Computed values

* lanthanum molybdenum tungsten nitride (La$_{2}$MoWN$_{6}$) (Pm): r2SCAN hole effective mass (harmonic mean over directions) 0.864 m_0, highest Γ-point phonon frequency of the simulation cell 946.5 cm^-1
* scandium yttrium gallium nitride (Sc$_{3}$Y$_{2}$Ga$_{2}$N$_{7}$) (R3m): EV93 hole effective mass (harmonic mean over directions) 0.576 m_0
* barium tin oxide (BaSn$_{2}$O$_{3}$) (C2/c): r2SCAN+D3(BJ)-ATM hole effective mass (harmonic mean over directions) 0.731 m_0
* calcium carbide (Ca$_{2}$C$_{3}$) (C2/m): r2SCAN hole effective mass (harmonic mean over directions) 0.892 m_0
* magnesium mercury telluride (MgHgTe$_{2}$) (Pmn2$_{1}$), uniaxial [010] strain of +1.5%: PBEsol hole effective mass (harmonic mean over directions) 0.185 m_0, energy difference ΔE with respect to the unstrained lattice 0.783 meV/atom, stress along the uniaxial loading direction (positive for tension) 0.516 GPa
* C$_{2}$H$_{9}$N$_{4}$O$_{4}$P (Cc), under 1 GPa pressure: rVV10 (remark: doubtful) hole effective mass (harmonic mean over directions) 4.488 m_0
* AlSeSi (R$\bar{3}$m): OFR2 hole effective mass (harmonic mean over directions) 0.403 m_0
* C$_{22}$H$_{24}$S$_{4}$ (P$\bar{1}$): rVV10 (remark: doubtful: the cell isn't fully relaxed) hole effective mass (harmonic mean over directions) 2.300 m_0
* SrS$_{3}$ (strontium trisulfide) (Aea2), (001)-plane biaxial strain: +2.4%: LDA hole effective mass (harmonic mean over directions) 0.601 m_0, energy difference ΔE with respect to the unstrained lattice 6.495 meV/atom, direction-averaged in-plane stress σ$_{ip}$ (positive for tension) 1.828 GPa
* CaNiF6 (R-3): PBEsol (remark: doubtful) hole effective mass (harmonic mean over directions) 4.259 m_0
* Ca2ScTaO6 (P4/mmm): r2SCAN+D3(BJ)-ATM (remark: doubtful) hole effective mass (harmonic mean over directions) 0.776 m_0
* C$_{10}$H$_{6}$As$_{4}$Te$_{4}$ (Fmmm): SCAN+rVV10 hole effective mass (harmonic mean over directions) 0.827 m_0
* AsCd$_{4}$ISe$_{2}$ (Ama2): r2SCAN hole effective mass (harmonic mean over directions) 0.162 m_0, total-energy difference E − E(ordered I$\bar{4}$2m) 6.265 meV/atom
* 2H-copper aluminum oxide (P6$_{3}$/mmc), (10$\bar{1}$0) plane strained biaxially by +1.5%, remaining dimensions unchanged: PBEsol (remark: doubtful) hole effective mass (harmonic mean over directions) 8.421 m_0 [measured: unstrained CuAlO2 (delafossite 3R, R-3m): hole mass 0.6 m_e (single crystal, in the basal plane, 300 K, ARPES)]
* tin platinum selenide (SnPt$_{2}$Se$_{6}$) (P$\bar{3}$1m), nanosheet, layer count 2: rev-vdW-DF2 (remark: doubtful) hole effective mass (harmonic mean over directions) 1.026 m_0
* AlGa$_{3}$NP$_{3}$ (Pmm2): r2SCAN+SOC hole effective mass (harmonic mean over directions) 0.292 m_0
* S$_{3}$Sb$_{4}$Te$_{3}$ (Cm): LDA hole effective mass (harmonic mean over directions) 0.198 m_0
* Cd$_{3}$Cl$_{3}$Sb (Pm): PBEsol hole effective mass (harmonic mean over directions) 0.210 m_0, shear modulus (VRH average) 5.38 GPa, Young's modulus (Voigt–Reuss–Hill average) 14.00 GPa, ν$_{VRH}$ 0.301, longitudinal acoustic velocity (polycrystalline average) 2.151 km s⁻¹